Simulation summary

When VRhPt2 [P4/mmm] is calculated with r²SCAN, the saturation magnetization is 0.14 T and the spin polarization at E<sub>F</sub> is 42 %.

We ran r²SCAN+rVV10 with HSE06 band edges on S replacing P (SP) in PSrTe<sub>3</sub> [P2<sub>1</sub>/c] (at the defect's most favorable μ limit) and found that its defect formation energy with E<sub>F</sub> halfway between the VBM and CBM is 2.08 eV.

We ran r²SCAN+rVV10 on DyPrS<sub>6</sub>Yb<sub>2</sub> [P2<sub>1</sub>/m] and found that its sizes of spin moments without the 4f moments of Pr and Dy (with spin-orbit coupling, Yb) is 0.63 μB.

We ran r²SCAN on Zr2V3Al [R-3m] (remark: With all its spins parallel, the crystal lies 17 meV per spin above this order in r2SCAN, which is far less than in the model. So its spins don't follow the model, and none of these values can be relied on) and found that its mean V spin moment together with the spin it induces in its surroundings is 1.53 μB.

We ran r²SCAN+U on Ta3Mo(PO4)6 [R3] and found that its convex hull distance ΔE<sub>hull</sub> is 0.0 meV/atom, its ρ<sub>calc</sub> is 4.13 g/cc and its formation enthalpy with spin-orbit coupling is -2.731 eV atom⁻¹.

When MgGeN2 [I-42d] is calculated with r²SCAN, the computed E<sub>gap</sub> is 3.19 eV. When MgGeN2 (Pna21) is measured, the band gap is 4.28 eV (film, optical transmittance).

When orthorhombic FeSe<sub>2</sub> (001) with a rhombohedral CrBr<sub>3</sub> (0001) overlayer is calculated with r²SCAN+rVV10, the ideal work of separation is 0.574 J m⁻², the shortest nearest-neighbour distance across the interface is 3.44 Å and the interface dipole barrier is 0.213 eV.

When S replacing F (SF) in Ag<sub>2</sub>F<sub>2</sub>O<sub>6</sub>Se<sub>2</sub>Zr [Cmce] (crystallographic site 8f, atomic coordinates (0, 0.09, 0.12)) is calculated with HSE06, the (-1/+1) level relative to the valence band maximum is 1.66 eV and the (-1/+1) level's depth below the conduction band minimum is 2.10 eV.

When Mg3ZrRh4 [R-3m] is calculated with r²SCAN (remark: metallic, and in good metals electrons carry most of the heat), the Wiedemann–Franz electronic thermal conductivity at room temperature is 110 W/(m K), the K/G is 2.14, the longitudinal wave velocity is 5.47 km s⁻¹, the sound velocity v<sub>T</sub> (shear mode) is 2.94 km s⁻¹, the Debye-averaged speed of sound is 3.28 km s⁻¹, the T<sub>D</sub> is 392 K and the minimal lattice thermal conductivity (k<sub>min</sub>) is 1.0 W/(m K).

We ran r²SCAN on zinc metatitanate [R-3] (R-3-type order, 38% pairs of dissimilar atoms) and found that its V/N is 10.5 Å³/atom.

When Sn replacing Ga (SnGa) (site 2 of 3) in ordered SrGa<sub>1.5</sub>Al<sub>0.5</sub> [P-6m2] (1-in-12 replacement) is calculated with PET-OMat-S (machine-learned potential), the substitution energy E<sub>sub</sub> is -0.23 eV.

When Nb<sub>2</sub>Ti<sub>6</sub>V [C2/m] is calculated with r²SCAN, the Ti-3d N(E<sub>F</sub>) per eV per Ti atom is 1.10, the Nb-4d N(E<sub>F</sub>) per eV per Nb atom is 0.98 and the V-3d N(E<sub>F</sub>) per eV per V atom is 0.64.

We ran r²SCAN on RuSc<sub>3</sub> [Immm] and found that its average imaginary part of the interband relative permittivity (800–2500 nm) is 28.

We ran r²SCAN with spin–orbit coupling on electron carriers in thorium nitride fluoride [R-3m] and found that its S (900 K, doping 1e+18 cm⁻³) is -748 μV K⁻¹, its S (900 K, doping 1e+19 cm⁻³) is -550 μV K⁻¹, its S (900 K, doping 1e+20 cm⁻³) is -352 μV K⁻¹ and its S (900 K, doping 1e+21 cm⁻³) is -158 μV K⁻¹.

When Cl<sub>4</sub>KTl<sub>2</sub> [C2/m] is calculated with r²SCAN+rVV10 shifted to the HSE06 gap, the computed blueshift of the absorption onset from the bandgap is 0.47 eV, the direct absorption onset at α = 10 μm⁻¹ is 4.59 eV, the optical absorption coefficient for vertical transitions at a wavelength of 589 nm is 0.00 per μm and the ideal solar cell efficiency η (thickness L = 0.5 μm, direct absorption) is 5.8 %.

When B<sub>4</sub>V<sub>3</sub> [Immm] is calculated with r²SCAN, the plasma frequency along the a axis is 5.3 eV, the ω<sub>p</sub> (E ∥ b) is 4.8 eV and the plasma frequency ω<sub>p</sub> along c is 4.9 eV.

We ran HSE06 on C16H10BrF3N2O [P-1] and found that its computed lowest direct bandgap is 4.20 eV and its computed band gap in the presence of spin-orbit coupling is 4.15 eV.

We ran r²SCAN on C<sub>3</sub>Cr<sub>4</sub>Ge<sub>3</sub>Zr<sub>2</sub> [C2/c] and found that its electron occupation of the 4d subshell per zirconium atom is 3.0, its electron occupation of the 3d subshell per chromium atom is 5.0, its normalized first moment of the occupied Cr 3d projected density of states about E<sub>F</sub> is -2.77 eV, its electron occupation of the 4s subshell per germanium atom is 1.4, its normalized first moment of the occupied Ge 4s projected density of states about E<sub>F</sub> is -9.29 eV and its electron occupation of the 4p subshell per germanium atom is 2.9.

We ran r²SCAN on LaRu3Si2 [P6/mmm] and found that its interband ε<sub>2</sub> at 3 eV is 15 and its interband ε<sub>2</sub> at 5 eV is 7.9.

When Eu on Na's site in Na3Tm2InSe6 [C2/m] (site 4g at 0 0.33 0, in the growth that favours it most) is calculated with r²SCAN+rVV10 with HSE06 band edges (remark: further charges may be stable), the defect formation energy with E<sub>F</sub> halfway between the VBM and CBM is -0.01 eV.

We ran r²SCAN on Gd<sub>4</sub>N<sub>3</sub>O [Cmmm] and found that its V/N is 15.1 Å³/atom.

When a chemically disordered alloy of (Sc<sub>x</sub>In<sub>1−x</sub>)<sub>2</sub>Si<sub>2</sub>O<sub>7</sub> (x = 0.9) [C2/m] is calculated with r²SCAN, the ΔH<sub>mix</sub> is 0.9 meV/atom, the regular-solution interaction parameter is 0.053 eV per shared site, the ρ<sub>calc</sub> is 3.55 g/cc and the relative excess volume V^E/V<sub>Vegard</sub> is 0.0 %.

When Br<sub>6</sub>CsPbY [P312] is calculated with r²SCAN+rVV10, the VB1–VB2 splitting is 0.56 eV.

We ran r²SCAN+rVV10 on hexagonal Si<sub>3</sub>N<sub>4</sub> (10-10) with a cubic Ni<sub>3</sub>Si (110) overlayer and found that its shortest nearest-neighbour distance across the interface is 1.89 Å and its interface dipole barrier is -0.50 eV.

We ran HSE06+D3(BJ) on Se<sub>8</sub>Sn<sub>3</sub>Ti [P2/m] and found that its V/N is 23.7 Å³/atom.

When FGeO<sub>3</sub>P [P2<sub>1</sub>/c] is calculated with r²SCAN+rVV10, the minimum phosphorus–oxygen bond distance d<sub>min</sub> is 1.51 Å, the minimum phosphorus–fluorine bond distance d<sub>min</sub> is 1.55 Å and the minimum germanium–oxygen bond distance d<sub>min</sub> is 1.94 Å.

We ran r²SCAN on PdPt<sub>2</sub>Rh<sub>4</sub> [R-3m] and found that its modulus of elasticity in shear is 114 GPa, its E-modulus is 298 GPa, its Poisson's ratio is 0.30, its ρ<sub>calc</sub> is 15 g/cc, its bulk modulus B is 249 GPa and its universal anisotropy index A^U is 0.34.

We ran r²SCAN+rVV10 on the 121Sb nuclear gamma resonance (NGR) spectrum of F<sub>18</sub>Sb<sub>3</sub>Tl [P-3] and found that its δ(Sb) relative to InSb is 9.66 mm/s, its e²qQ for Sb is -2.25 mm/s, its Sb-site V<sub>zz</sub> is 5.13 ×10²¹ V/m² and its Sb quadrupolar asymmetry parameter η<sub>Q</sub> is 0.94.

When Mg2Pb3S3Se2 [Imm2] (at 4 GPa) is calculated with HSE06, the computed minimum direct band gap is 1.083 eV.

When a-ZrNi (atomic ratio Zr:Ni = 62:38) is calculated with r²SCAN (remark: a learned potential made the glass; this method failed its lab check), the total thermal conductivity k (100 K) is 1.92 W/(m K), the total thermal conductivity k (150 K) is 2.71 W/(m K), the total thermal conductivity k (200 K) is 3.47 W/(m K), the total thermal conductivity k (250 K) is 4.21 W/(m K), the total thermal conductivity k (400 K) is 6.44 W/(m K) and the total thermal conductivity k (500 K) is 7.93 W/(m K).

When FH<sub>2</sub>O<sub>2</sub>Rb [P-42<sub>1</sub>m] is calculated with r²SCAN, the upper limit of the phonon spectrum is 3162 cm^-1, the average phonon frequency is 760 cm^-1, the Debye temperature from the mean phonon frequency is 1458 K, the maximum phonon gap width Δω<sub>max</sub> is 1302 cm^-1, the energy of zero-point lattice vibrations is 141.4 meV/atom and the specific heat c<sub>v</sub> at 298 K is 0.665 kJ/(kg K).

When CaFeO<sub>12</sub>P<sub>3</sub>Ti [R3c] (T/K = 300) is calculated with r²SCAN+U, the volumetric heat capacity at constant volume is 2.13 MJ/(m³ K).